Computed values

rankinite (Ca₃Si₂O₇) | an estimate of Ce³⁺'s light (r²SCAN+U ΔSCF and a learned potential's force constants) | estimated Stokes shift of Ce³⁺ 0.51 eV | estimated width of each of Ce³⁺'s two emission bands at 300 K 298 meV
Th2PON in P3m1 | r2SCAN | rms displacement at 298 K (N, c) 0.072 Å | rms displacement at 298 K (N, perpendicular to c) 0.077 Å
Ba₂AgSb in Fm3̄m, at T = 300 K | r²SCAN+rVV10 | cubic forces at classical thermal displacements percent of harmonic 24 | four phonon percent of heat carrying phonons scattering 20 | tunnelling percent of conductivity 8
KGaSe₂ in I4̄2d | r2SCAN | density 3.836 g/cm³ | mean distance to the nearest neighbour 2.628 Å | lattice constant a 7.273 Å | lattice constant c 8.732 Å | mean distance from the K site to its 4 nearest neighbours 3.261 Å